formula  space group  system  theory  calculated electronic band gap [eV]  measured
LaRh3B2  P6/mmm  -  r2SCAN  0.00  band gap 0 eV (a metal, no gap)
CdZnS2  P-4m2  +1.2% biaxial strain in the (001) plane  HSE06@PBE  2.53  -